First-principles data

- barium hafnium zinc arsenide BaHfZnAs$_3$ (P2$_1$/m, No. 11): r2SCAN+rVV10 Im ε$_{inter}$ at ħω = 3 eV 7.7, Im ε$_{inter}$ at ħω = 5 eV 11
- Al2S2Te (I41md): PBEsol bulk modulus B$_0$ 28 GPa
- Fe$_5$Al$_3$ intermetallic (Im$\bar{3}$m, No. 229), -1% biaxial strain in the (001) plane: PET-OMat-S (machine-learned potential) volume 11.5 Å3/atom
- francium gold selenide FrAuSe (Cmcm, No. 63), Hg at the Au position, 12.5% Hg: r2SCAN unit cell dimension a 7.398 Å, b-axis lattice constant 8.910 Å, cell parameter along the c axis 7.130 Å, doped-site bond distance d$_{avg}$, averaged over the 2 nearest neighbours 2.803 Å, change in average atomic volume 1.201 %
- zinc blende boron nitride, Si-Si pair ($\mathrm{Si_{B}}$–$\mathrm{Si_{B}}$): HSE06 trap level E$_t$ − E$_v$ (2+/1+) 4.04 eV, trap depth E$_c$ − E$_t$ (2+/1+) 1.76 eV, trap level E$_t$ − E$_v$ (1+/0) 4.36 eV, trap depth E$_c$ − E$_t$ (1+/0) 1.44 eV
- Ba3Ti2O7 (Fmm2), interstitial O: r2SCAN with HSE06 band edges unpaired electron number in the q = +1 state 1, unpaired electron number in the q = 0 state 0.00, unpaired electron number in the q = -2 state 0.00
- TiTaMo$_4$ intermetallic (P4/mmm, No. 123): revTPSS mass density 10.75 g/cm3, DOS at the Fermi level 0.58 per eV per atom
- Au<sub>4</sub>CeGaZn (No. 131): r2SCAN (remark: doubtful: it includes the strain energy of another functional's geometry) ΔE relative to the I$\bar{4}$m2 configuration -4.712 meV per atom
- cobalt nickel germanide Co$_8$NiGe (Cmmm, No. 65), u: 7.9, double counting: fixed, bands: r2scan, kelvin: 600: r2SCAN+DMFT at 600 K with U = 7.9 eV and a fixed double counting spectral weight on magnetic ions normalised to the total at the poorer edge of the DMFT energy gap, assigned 0 if there is no gap or a broad band sets it 0.00 %
- calcium nickel silicide CaNi$_2$Si (P6$_3$/mmc, No. 194): r2SCAN modulus of rigidity (G) 43 GPa, tensile modulus 112 GPa
- Cu<sub>2</sub>RuSc (No. 123): r2SCAN size of the Ru NMR quadrupolar coupling C$_Q$ 49.2 MHz, highest Ru NQR frequency 14.7 MHz, zz component of the Cu electric-field-gradient tensor in its principal axis system 4.53 ×10²¹ V/m², Cu quadrupolar asymmetry parameter η$_Q$ 0.54, size of the Cu NMR quadrupolar coupling C$_Q$ 24.1 MHz, highest Cu NQR frequency 12.6 MHz
- FeSi-type osmium monosilicide (P2$_1$3, No. 198): HSE06 theoretical min. direct gap 1.19 eV, bandgap calculated with spin–orbit coupling (SOC) 0.77 eV, theoretical direct band gap with SOC 0.83 eV; vs experimental value: band gap = 0.34 eV (cubic FeSi type, 300 K), band gap = 0.34 eV (cubic)
- Ga$_4$Al$_3$Sb$_4$As$_3$ (R3m, No. 160): HSE06 theoretical band gap 0.33 eV
- anatase TiO2 (I41/amd), F on O's site next to a vacancy of Ti: r2SCAN binding energy E$_b$ (positive = bound) for ($\mathrm{F_{O}}$–$\mathrm{V_{Ti}}$)′′′ formed from $\mathrm{F_{O}}^{•}$ + $\mathrm{V_{Ti}}$′′′′ 0.77 eV
- Y$_2$Cu$_{12}$Al$_5$ intermetallic (R$\bar{3}$m, No. 166): r2SCAN ΔH$_f$ -0.28 eV/atom
- amorphous IGTO (In:Sn:Ga = 41:36:23): r2SCAN+rVV10 (remark: a learned potential made the glass) electronic dielectric constant 4.20, static dielectric constant (electronic + ionic) 14.3
- NdMg$_3$ intermetallic (Fm$\bar{3}$m, No. 225): r2SCAN average volume of neodymium atoms by Bader partitioning 30.0 Å^3, average volume of magnesium atoms by Bader partitioning 23.8 Å^3
- CaNF (C2/m, No. 12): r2SCAN separation of the two highest valence bands in the VBM spin channel 0.18 eV
- NaTiS2 (P-3m1): revTPSS volume 18.0 Å3/atom; vs experimental value: NaTiS2 (R-3m): volume = 17.87 Å³/atom (diffraction)
- CaFe2O4-type strontium scandate, Sr-site vacancy, in the growth that favours it most: r2SCAN with HSE06 band edges formation energy for E$_F$ in the middle of the band gap -0.14 eV
- aluminium monotelluride (C2/m, No. 12): r2SCAN+D3(BJ) volume 31.5 Å3/atom
- ordered Hg$_{0.25}$Mg$_{0.75}$S$_{0.25}$Te$_{0.75}$ (Amm2, No. 38): M06-2X theoretical band gap 3.65 eV
- lanthanum rhodium telluride La$_2$RhTe (P2$_1$/m, No. 11): r2SCAN+rVV10 electronic density of states at the Fermi level N(E$_F$) 0.47 per eV per atom
- V7Zn (R-3m): r2SCAN J$_s$ 0.051 T, Fermi-level spin polarization -1 %
- Mg$_2$Pd$_3$In intermetallic (P$\bar{3}$m1, No. 164): r2SCAN bandwidth of hyperbolic dispersion 0.00 eV, mean interband ε″ (800–2500 nm) 10
- HoRuGa3 (Pm-3m): r2SCAN energy below which phonons contribute half of the electrical resistivity at 77 K 12 meV
- Sn4GeTe5 (R-3m): optB88-vdW (remark: without LO-TO splitting) top zone-centre optical mode 134 1/cm
- barium chromate(VI) (Cmcm, No. 63): r2SCAN ΔE$_{hull}$ 36 meV per atom, E$_{coh}$ 5.36 eV/atom, mass density 3.91 g/cm3; vs experimental value: BaCrO4 (orthorhombic, Pnma): density = 4.498 g/cm³ (288 K)
- copper chromium vanadium oxide CuCrV$_4$O$_{12}$ (C2, No. 5): r2SCAN + SOC m$_{orb}$(Cu) for M ∥ b 0.003 μ_B, m$_{orb}$(Cr) for M ∥ b -0.030 μ_B
- NbNi$_2$ intermetallic (Immm, No. 71): PET-OMat-S (machine-learned potential) (remark: without LO-TO splitting) top zone-centre optical mode 228 1/cm
- Cu$_2$CdSiSe$_3$S (Cm, No. 8): r2SCAN 46 component of the elastic stiffness tensor in Voigt notation -0.6 GPa
- B1 sodium hydride (100)/hexagonal molybdenum diselenide (0001) heterojunction: r2SCAN+rVV10 with HSE06 band edges valence band discontinuity ΔE$_v$ (positive if higher in NaH) 0.0193 eV, conduction band discontinuity ΔE$_c$ (positive if higher in NaH) 3.51 eV